DFT (r2SCAN) run on UMn4Al8 (I4/mmm) finished: formation energy = -0.3 eV per atom
DFT (r2SCAN) run on Y3RhZn (Fmmm, No. 69) finished: formation energy = -0.5 eV per atom
DFT (r2SCAN) run on BaCuRuO5 (P-1, No. 2) finished: formation energy = -1.5 eV per atom
r2SCAN+rVV10 run on cubic sodium chlorate finished: formation energy = -0.8 eV per atom; vs experiment: formation enthalpy -365.8 kJ/mol (298 K)
HSE06+D3 run on SiS2 (P42/nmc) finished: formation energy = -0.7 eV per atom; vs experiment: SiS2 (Ibam): formation enthalpy -250.6 kJ/mol (298 K)
r2SCAN+rVV10 run on hexagonal barium titanium oxide finished: formation energy = -3.5 eV per atom; vs experiment: BaTiO3 (P4mm): formation enthalpy -1659.8 kJ/mol (298 K)
DFT (r2SCAN) run on Co5Pd (C2/m) finished: formation energy = 0.1 eV per atom
DFT (r2SCAN) run on Ce2Pt3Al5 (Cmc21) finished: formation energy = -1.0 eV per atom
DFT-PBEsol run on BaPbHfNbO6 (P4_2/mmc, No. 131) finished: formation energy = -2.8 eV per atom
r2SCAN+rVV10 run on HgBeO2 (I2_13, No. 199) finished: formation energy = -1.5 eV per atom
DFT (r2SCAN) run on Sr3In11 (Immm, No. 71) finished: formation energy = -0.4 eV per atom
r2SCAN+rVV10 run on CsSc11Te8Se8 (R-3m) finished: formation energy = -1.7 eV per atom
rev-vdW-DF2 run on Hg3S2O7 (P1, No. 1) finished: formation energy = -0.9 eV per atom
r2SCAN+D4 run on CuInSbTe4 (Imma, No. 74) finished: formation energy = -0.2 eV per atom
DFT (r2SCAN) run on BaVAg6 (P4/nmm, No. 129) finished: formation energy = 0.1 eV per atom
DFT (r2SCAN) run on Y6Si2AsS3 (C2/m, No. 12) finished: formation energy = -1.8 eV per atom
MACE-MPA-0 (machine-learned potential) run on BiSbSi2O7 (C2, No. 5) finished: formation energy = -2.3 eV per atom
r2SCAN+rVV10 run on RbCuPtSe3 (P2_1/m, No. 11) finished: formation energy = -0.6 eV per atom
DFT (r2SCAN) run on copper zinc tin sulphide (Cu2ZnSnS4) (I-4, No. 82) finished: formation energy = -0.6 eV per atom; vs experiment: formation enthalpy -467.6 kJ/mol
DFT (r2SCAN) run on Co2IrSn (Cmcm, No. 63), NM calculation finished: formation energy = 0.2 eV per atom
DFT (r2SCAN) run on Na4(O2)3 (R3c, No. 161) finished: formation energy = -1.0 eV per atom
DFT-PBEsol run on In4Pd6SnPb (C2/m, No. 12) finished: formation energy = -0.4 eV per atom
DFT-PBEsol run on Co4Ni3Cu (P2/m, No. 10) finished: formation energy = 0.0 eV per atom
r2SCAN+rVV10 run on K8OI3Cl3 (R-3m) finished: formation energy = -1.8 eV per atom
MACE-MPA-0 (machine-learned potential) run on TiHfCr4 (F-43m, No. 216) finished: formation energy = -0.1 eV per atom
DFT (r2SCAN) run on Ba2Sr (P-3m1, No. 164) finished: formation energy = 0.0 eV per atom
DFT (r2SCAN) run on Sc3NiRu2In3 (P-62m) finished: formation energy = -0.5 eV per atom
DFT (LDA) run on Hg2SeTe (P3m1) finished: formation energy = -0.1 eV per atom
rVV10 run on SnReTe4 (C2/m, No. 12) finished: formation energy = 0.1 eV per atom
DFT (r2SCAN) run on BaBiF5 (C2/c, No. 15) finished: formation energy = -3.3 eV per atom
BEEF-vdW run on Ti6AgAu (Pm-3, No. 200), superlattice period 1 + 1 finished: formation energy = -0.1 eV per atom
DFT (r2SCAN) run on GdCoO3 (R-3c) finished: formation energy = -2.5 eV per atom